Reported measurements

formula	volume of the unit cell (lab-measured)
SmCoGa4 (Cmcm, 24 atoms per cell, single crystal, single-crystal X-ray diffraction)	415.6 Å³, or 17.32 Å³ per atom
CeNi4Mn (cubic MgCu4Sn-type, F-43m, Z = 4, 300 K, neutron powder diffraction)	341.3 Å³, or 14.22 Å³ per atom